[DFT-PBEsol] BiCuO2 (P63/mmc): elastic constant C13 = 97.61 GPa, elastic constant C33 = 202.6 GPa, elastic constant C44 = 7.46 GPa, Poisson's ratio (Hill average) = 0.418
[Boltzmann equation in PET-MAD, on a structure that the potential relaxed and DFT didn't] Na4WO5 (P21/c), temperature: 300: mean lattice thermal conductivity at 300 K by the Boltzmann equation in a learned potential = 2.37 W/(m K), lattice thermal conductivity in its best direction at 300 K by the Boltzmann equation in a learned potential = 2.64 W/(m K), lattice thermal conductivity in its worst direction at 300 K by the Boltzmann equation in a learned potential = 2.03 W/(m K), ratio of the best direction's lattice thermal conductivity to the worst's at 300 K by the Boltzmann equation in a learned potential = 1.30, mean lattice thermal conductivity with one isotope of each element at 300 K by the Boltzmann equation in a learned potential = 2.37 W/(m K), mean width of the phonons, as a share of their frequency, at 300 K by the Boltzmann equation in a learned potential = 3.53 %
[r2SCAN+U] Fe3Ge2O8 (P21/c, no. 14): vibrational free energy (50 K) = 71 meV/atom, vibrational free energy (100 K) = 70 meV/atom, vibrational free energy (200 K) = 63 meV/atom, vibrational free energy (298 K) = 48 meV/atom, vibrational free energy (600 K) = -32 meV/atom, vibrational free energy (1000 K) = -192 meV/atom
[DFT-r2SCAN] AuScO2 (R-3m): static dielectric constant = 13.6
[DFT-r2SCAN] YNi5As2 (Immm, no. 71): electrons per atom (filled shells, As 4p) = 3.9, band centre from the Fermi level (filled shells, As 4p) = -5.07 eV
[r2SCAN with spin–orbit coupling] Zn2Sn2SbP3 (C2, no. 5), holes in the valence band (remark: The undoped crystal's own electrons and holes change the coefficient by 10 μV/K or more up to 10¹⁸ per cm³ at 900 K, and the second set's often at heavier doping and lower temperature too. Those values hang on the gap, and on giving electrons and holes the same relaxation time. r2SCAN usually makes a gap too narrow. HSE06 gives these bands a gap of 1.00 eV): Seebeck coefficient at 600 K (doping 1e+18 per cm³) = 524 μV/K, Seebeck coefficient at 600 K (doping 1e+19 per cm³) = 334 μV/K, Seebeck coefficient at 600 K (doping 1e+20 per cm³) = 179 μV/K, Seebeck coefficient at 600 K (doping 1e+21 per cm³) = 79 μV/K
[DFT-r2SCAN] In3Ga2Al3As8 (P222, no. 16), neutral v_As (next to 2 Al, 1 Ga and 1 In), 32-atom cell (remark: doubtful): net spin moment of the cell = 0.333 μB, largest spin moment on one atom = 0.050 μB
[r2SCAN+U, with HSE06's ε∞] clinopyroxene CaCoGe2O6: highest vibration at Γ, with the longitudinal shift = 872 cm⁻¹, static birefringence = 0.192
[r2SCAN+rVV10 with HSE06 band edges] MoS2 on PtSe2 (remark: this method failed a lab check: barrier for holes): hole barrier from the lower sheet into the upper = 0.364 eV
[DFT-r2SCAN] VMoIr6 (P-6m2, no. 187): permittivity at 633 nm (ε1) = 14, permittivity at 633 nm (ε2) = 43
[r2SCAN+rVV10] TlGaOS (Pca21): electrons per atom (filled shells, Tl 6s) = 1.8, band centre from the valence band top (filled shells, Tl 6s) = -4.28 eV, electrons per atom (filled shells, Tl 6p) = 0.9, band centre from the valence band top (filled shells, Tl 6p) = -2.76 eV, electrons per atom (filled shells, Ga 4s) = 0.7, band centre from the valence band top (filled shells, Ga 4s) = -7.65 eV
[DFT-r2SCAN] Ba3Hf2TiO9 (P-3m1, no. 164), (01-11) surface plane, Hf2TiO6-terminated, with Ba3O3 beneath, from the bulk band edges: surface electron affinity = 3.14 eV
[DFT-r2SCAN] La4CoZn3 (P4/mmm, no. 123): wavelength (dip in reflectance) = 620 nm, reflectance (dip in reflectance) = 55 %
[DFT-r2SCAN] Rh2IrPt (P4/mmm, no. 123): electrons per atom (filled shells, Rh 4d) = 8.2, band centre from the Fermi level (filled shells, Rh 4d) = -3.13 eV, electrons per atom (filled shells, Ir 5d) = 7.8, band centre from the Fermi level (filled shells, Ir 5d) = -3.97 eV, electrons per atom (filled shells, Pt 5d) = 8.9, band centre from the Fermi level (filled shells, Pt 5d) = -3.69 eV
[r2SCAN+rVV10] Tl2TiTeO6 (R3): energy above hull = 0.0 meV/atom, cohesive energy = 4.68 eV/atom, density = 6.81 g/cm³, formation energy with spin-orbit coupling = -1.723 eV/atom
[PBEsol+SOC] HfTi3Al2 (P-3m1): density of states within about 0.2 eV of the Fermi level = 1.034 states/eV per atom
[DFT-r2SCAN] α-zinc diphosphide, +3% biaxial strain in the (001) plane: lowest optical phonon at the zone centre (negative if imaginary) = 58.32 cm⁻¹, mean electronic relative permittivity = 9.062, long-wavelength refractive index (mean over directions) = 3.010; vs experiment: unstrained ZnP2 (P41212): refractive index = 3.28 (single crystal, at 632.8 nm, in the basal plane, 293 K)
[r2SCAN and r2SCAN+rVV10] SrAs (P-62m, no. 189) (remark: signs depend on the cell's orientation): electrons' part of the Pockels coefficient (r11) = 0.44 pm/V
[DFT-r2SCAN] Ca2MgZnN (P4/mmm, no. 123): quadrupole coupling size (Mg) = 23.7 MHz, highest NQR line (Mg) = 7.10 MHz, field gradient Vzz (N) = 3.17 ×10²¹ V/m², quadrupole coupling size (N) = 1.57 MHz, highest NQR line (N) = 1.21 MHz
[DFT-r2SCAN] Y2RuSn2 (Ibam, no. 72): mean Bader basin volume (Y) = 18.3 Å³, mean Bader basin volume (Ru) = 23.1 Å³, mean Bader basin volume (Sn) = 32.8 Å³
[r2SCAN+rVV10] P63mc MoN(10-10) on Fm-3m SrO(100) (remark: this method failed a lab check: work of separation): work of separation = 0.919 J/m²
[DFT-r2SCAN] HoPt3 (Pm-3m, no. 221) (remark: 4f levels left out): theoretical band gap = 0.00 eV
[DFT-r2SCAN] BaPtAs2 (Cmcm, no. 63), (010) surface plane, As-terminated, with Ba beneath: outer atoms move out from slab middle (As) = -0.17 Å
[r2SCAN+rVV10] C10H6N2S2 (C2/c, no. 15): elastic constant (C44) = 3.3 GPa, elastic constant (C55) = 11.3 GPa, elastic constant (C66) = 6.7 GPa, elastic constant (C15) = -8.2 GPa, elastic constant (C25) = 1.3 GPa, elastic constant (C35) = -4.1 GPa